BEEF-vdW predicts that Mo4Y2O15 (space group P21/c, #14) has a volume of 17.0 Å^3/atom. In experiments on it, the volume is 15.79 Å³/atom (293 K, diffraction).